Simulation summary

crystal, symmetry, system, expt., method, remark, result
Ba8 Pt2 Rh1, "C2/m, monoclinic", -, -, r2SCAN+rVV10, -, energy above hull 91 meV/atom; cohesive energy 3.62 eV/atom; density 5.17 g/cm³; formation energy with spin-orbit coupling -0.330 eV/atom
In1 O4 V1, "Cmcm, orthorhombic", "F replacing O (F_O), on the 8f position with (x, y, z) = (0, 0.25, 0.05)", -, r2SCAN with HSE06 band edges, further charges may be stable, zero phonon line (hole capture at charge 0) 3.21 eV; relaxation energy (hole capture at charge 0) 1.00 eV; mean phonon energy (hole capture at charge 0) 79 meV; lower bound on the Huang Rhys factor (hole capture at charge 0) 12.6; classical barrier to nonradiative capture (hole capture at charge 0) 1.22 eV; emission peak if radiative (hole capture at charge 0) 2.21 eV
(11-20) Cs1 H1 Se1 surface, "R3m, rhombohedral", 8.4 Å thin film, -, HLE17, -, surface electron affinity 1.77 eV
Cu3 La2 Zn2, "C2/m, monoclinic", -, -, DFT-r2SCAN, -, absorption of a small sphere in water (400 to 700 nm) 24 μm²/μm³; absorption of a small sphere in water (700 to 1350 nm) 4.7 μm²/μm³
Ca1 Mn1 Na1 O4, "Cmcm, orthorhombic", -, -, the RPA on the spins' coupling (on r2SCAN+U's orbitals), -, lead of parallel spins by the RPA -6 meV per magnetic atom
B2 Ca1 Rh2, "Fddd, orthorhombic", -, -, DFT-r2SCAN, -, "electrons per atom (filled shells, Rh 4d) 8.2; band centre from the Fermi level (filled shells, Rh 4d) -3.68 eV; electrons per atom (filled shells, B 2p) 2.5; band centre from the Fermi level (filled shells, B 2p) -3.84 eV"
Dy6CrSi2S14, P1, -, -, r2SCAN shifted to the HSE06 gap, -, refractive index at 589 nm (at 44° from c) 2.56; refractive index at 589 nm (at 19° from b) 2.61; refractive index at 589 nm (at 30° from a) 2.69
ordered Y2BiTe0.5Se0.5, "P2/m, monoclinic", -, -, r2SCAN+rVV10, -, states at the Fermi level per eV per atom of its element (Y 4d) 0.64; states at the Fermi level per eV per atom of its element (Bi 6s) 0.004; states at the Fermi level per eV per atom of its element (Bi 6p) 0.11; states at the Fermi level per eV per atom of its element (Te 5s) 0.008; states at the Fermi level per eV per atom of its element (Te 5p) 0.065; states at the Fermi level per eV per atom of its element (Se 4p) 0.056
Sc5Co2Zn, I4/mcm, -, -, DFT-r2SCAN, -, electrons outside the atoms per formula unit 0.04
N3 Pu1 U2, "Immm, orthorhombic", -, -, DFT-r2SCAN, -, "electrons per atom (filled shells, U 6d) 2.0; band centre from the Fermi level (filled shells, U 6d) -2.98 eV; electrons per atom (filled shells, U 5f) 2.7; band centre from the Fermi level (filled shells, U 5f) -0.95 eV; electrons per atom (filled shells, Pu 6d) 1.7; band centre from the Fermi level (filled shells, Pu 6d) -2.70 eV"
Ag2 La2 Pd15, "R-3m, rhombohedral", -, -, DFT-r2SCAN, -, resistivity times mean free path along worst axis 15.7 ×10⁻¹⁶ Ω m²
B1 Ge1 Li1 O4, "I-4, tetragonal", "(110) in-plane biaxial strain of +1%, no out-of-plane cell relaxation", "unstrained B1 Ge1 Li1 O4 (I-4): static permittivity 6.28 (polycrystal, 97% dense, Hakki-Coleman microwave resonator)", DFT-PBEsol, -, static dielectric constant 6.7
B2 C2 Ca1, "I4/mcm, tetragonal", -, -, AFQMC on cohesion (with the RPA's size correction), -, cohesive energy by AFQMC 6.157 eV per atom; share of the cohesive energy that comes from correlation 27 %
Br5 Li1 Sc1 Tl1, "C2/c, monoclinic", -, -, r2SCAN+rVV10, -, field gradient Vzz (Sc) 1.34 ×10²¹ V/m²; field gradient's asymmetry (Sc) 0.60; quadrupole coupling size (Sc) 7.11 MHz; highest NQR line (Sc) 1.47 MHz
Cd(H2PO4)2·2H2O, "P21/c, monoclinic", -, -, r2SCAN and r2SCAN+rVV10, -, static dielectric constant 5.6
baddeleyite TiO2, -, -, volume 8.68 Å³/atom (diffraction), DFT-r2SCAN, -, volume 9.7 Å³/atom